DFT results

When orthorhombic Cs₂LiYBi₂ (Ibam) is calculated with r2SCAN+rVV10, the energy above hull is 14 meV/atom, the cohesive energy is 2.88 eV/atom, the density is 5.29 g/cm³ and the formation energy with spin-orbit coupling is -0.764 eV/atom. We ran rVV10 on monoclinic C₁₀H₄N₂S₂ (P2₁/c) ((010) in-plane biaxial strain of +2%) and found that its mean electron mass is 2.37 m_e. When 21H-silicon carbide ((0001) in-plane biaxial strain of +1%) is calculated with r²SCAN, the volume is 10.5 Å³/atom. In experiments on unstrained SiC (24-layer polytype, R3m), the volume is 10.37 Å³/atom (diffraction). We ran r2SCAN+rVV10 on a (100)-oriented surface of triclinic ZnHPO₄·H₂O (P1̄) and found that its surface energy is 0.47 J/m2. We ran r2SCAN with HSE06 band edges on substitutional Mg on the Cu site (Mg_Cu) in monoclinic LaCuTeS (P2₁/c) (in the growth environment that most promotes this defect) and found that its formation energy with Fermi level in mid gap is 0.88 eV. We ran r²SCAN on cubic TiCrRhZn (F4̄3m) and found that its volume is 14.1 Å³/atom. We ran PBEsol on neutral Sr on the Ba site (Sr_Ba) in trigonal Ba₃Sr₃AgZn₂ (P31m) (pure-element reservoirs, 27-atom supercell) and found that its defect formation energy is -0.04 eV. When RbTlSe (R3m) is calculated with AM05, the hole mass (harmonic mean over directions) is 0.910 m_e.